## EuAuSb (P63/mmc, in the basal plane, 295 K)
Lab-measured results
resistivity: 148 μΩ cm